First-principles data

* Sc8AsP3Te4 [R-3m]: PET-OMAD-S (machine-learned potential) lowest optical-branch frequency at the BZ center (negative for an imaginary mode) 86.04 1/cm
* θ-Ni2Si [P63/mmc]: GGA-PBEsol lowest optical-branch frequency at the BZ center (negative for an imaginary mode) 122.2 1/cm
* stishovite (SiO2): GGA-PBEsol lowest optical-branch frequency at the BZ center (negative for an imaginary mode) 216.4 1/cm, direction-averaged lattice contribution to the thermal conductivity at 300 K 81.50 W/mK, κ_lat ⊥ c at 300 K 62.84 W/mK, c-axis lattice thermal conductivity at 300 K 118.8 W/mK, isotopically pure lattice thermal conductivity κ_pure at 300 K, averaged over x, y and z 83.27 W/mK [expt.: thermal conductivity 80 W/(m K) (single crystal, 295 K, time-domain thermoreflectance)]
* tetragonal HfSiO4 [I41/amd]: GGA-PBEsol lowest optical-branch frequency at the BZ center (negative for an imaginary mode) 135.6 1/cm